First-principles data

C2Cl16Si6 (P-1) by r2SCAN+D3(BJ) => longest distance from Cl to its first shell of neighbours 2.033 Å
MgZn2-type Os2Er, (10-10) slab, terminated by Er2Os over 2 Os by r2SCAN => outer atoms move out from slab middle (Er) 0.09 Å, outer atoms move out from slab middle (Os) -0.11 Å
YPt2B (P6222), (0001) surface, ending in B over YPt2 by r2SCAN => work function 4.53 eV
manganochromite (manganese(II) chromite), for T = 600 K by r2SCAN+U => frequency below which heat is carried (50%) 86 cm-1, frequency below which heat is carried (90%) 261 cm-1
TiVGeC (P63mc), (20-21) surface by r2SCAN => surface energy 1.92 J/m2
rhombohedral AgPtMgBa (R3m) by r2SCAN => states at the Fermi level 0.31 per eV per atom
tetragonal SnHgAg2S4 (I-42m) by r2SCAN + SOC (remark: The undoped crystal's own electrons and holes change the coefficient by 10 μV/K or more up to 10¹⁹ per cm³ at 600 K and up to 10²⁰ at 900 K, and the second set's often at heavier doping and lower temperature too. Those values, of which some even have their sign reversed, hang on the gap, and on giving electrons and holes the same relaxation time. r2SCAN usually makes a gap too narrow. HSE06 gives these bands a gap of 0.96 eV) => undoped Seebeck coefficient (a, 300 K) -389 μV/K, undoped Seebeck coefficient (a, 600 K) -186 μV/K, undoped Seebeck coefficient (a, 900 K) -123 μV/K, undoped Seebeck coefficient (c, 300 K) -360 μV/K, undoped Seebeck coefficient (c, 600 K) -173 μV/K, undoped Seebeck coefficient (c, 900 K) -119 μV/K
tetragonal AlAgCu (I4mm) by r2SCAN => bulk modulus 127 GPa
Na3MnIn3Br8 (R-3m) by r2SCAN+U+rVV10 => magnetic moment 0.00 μB/atom
tetragonal W4Nb5 (I4/mmm), biaxially strained by -1% in the (001) plane by OFR2 => calculated band gap 0.00 eV
monoclinic Au2Pd5Mg2 (C2/m) by r2SCAN => mean Bader charge (Mg) 1.62 e, mean Bader charge (Pd) -0.38 e, mean Bader charge (Au) -0.66 e
CoS2(100)/AlInP2(001) [zincblende (100)] by r2SCAN+rVV10 with HSE06 band edges (remark: this method failed a lab check: a barrier's change between two metals on one substrate) => electron barrier 1.42 eV, hole barrier 0.77 eV
InP/InAs1−xPx (x = 0.625) heterostructure, pseudomorphic on AlP0.375Sb0.625(001) by HSE06 + SOC => electron barrier from the first layer into the second -0.172 eV, hole barrier from the first layer into the second -0.230 eV, calculated first layer's gap 1.355 eV, calculated second layer's gap 0.953 eV
monoclinic Ta2O9Te2 (P2_1/c), Ta-site Ti (TiTa), Wyckoff position 4e at (0.37, 0.0, 0.6) by r2SCAN with HSE06 band edges => transition level above valence band (0/-1) 1.05 eV, transition level below conduction band (0/-1) 3.63 eV, transition level above valence band (-1/-2) 4.46 eV, transition level below conduction band (-1/-2) 0.22 eV
MgCdGe2As4 (I-4), V on Mg's site, in the growth that favours it most by r2SCAN+rVV10 with HSE06 band edges (remark: further charges may be stable) => formation energy with Fermi level at valence band top (charge +2) 1.19 eV, formation energy with Fermi level at valence band top (charge +1) 0.71 eV, formation energy with Fermi level at valence band top (charge 0) 1.32 eV, formation energy with Fermi level at valence band top (charge -1) 2.74 eV, formation energy with Fermi level at valence band top (charge -2) 4.49 eV
trigonal Al4NP3 (P3m1) by r2SCAN => calculated band gap 0.92 eV
Ba2Zn2ClF7 (P21/m) by r2SCAN => highest phonon frequency 507 cm-1, highest longitudinal phonon frequency at gamma 503 cm-1, mean phonon frequency 208 cm-1, Debye temperature of the mean phonon frequency 398 K, widest phonon gap 0 cm-1, zero point energy 38.6 meV/atom
orthorhombic HgCa2As2 (Cmc2_1) by r2SCAN+rVV10 shifted to the HSE06 gap => calculated onset above band gap 0.23 eV, onset of direct absorption at 10 per μm 1.95 eV, direct absorption at 589 nm 12 per μm, efficiency of an ideal solar cell 0.5 μm thick by direct absorption 25.4 %
Cu2O (Pn-3m), Zn on Cu's site next to a vacancy of O by HSE06 => transition level above valence band (+1/0) 1.40 eV, transition level below conduction band (+1/0) 0.63 eV, transition level above valence band (0/-1) 1.90 eV, transition level below conduction band (0/-1) 0.13 eV
triclinic SiCO4 (P1) by r2SCAN => transverse speed of sound in a polycrystal 4.134 km/s, elastic Debye temperature 600.7 K
MoF5 (C2/m) by HSEsol (remark: it relaxed far from the starting structure) => volume 18.4 Å³/atom [experimental value: volume 14.65 Å³/atom (diffraction)]
KVOBr3Cl (P1), -0.75% biaxial strain in the (001) plane by r2SCAN => lowest optical phonon at the zone centre (negative if imaginary) 55.01 cm⁻¹
orthorhombic K2CsI3 (Immm) by r2SCAN shifted to the HSE06 gap + SOC => onset of direct absorption at 1 per μm 4.64 eV, calculated onset above band gap 0.03 eV, onset of direct absorption at 10 per μm 5.46 eV, direct absorption at 589 nm 0.00 per μm, efficiency of an ideal solar cell 0.5 μm thick by direct absorption 0.0 %
monoclinic C10H12CoN2O6S (C2/c) by r2SCAN+rVV10 shifted to the HSE06 gap => onset of direct absorption at 1 per μm 3.78 eV, calculated onset above band gap 0.01 eV, onset of direct absorption at 10 per μm 3.91 eV, direct absorption at 589 nm 0.00 per μm, efficiency of an ideal solar cell 0.5 μm thick by direct absorption 0.3 %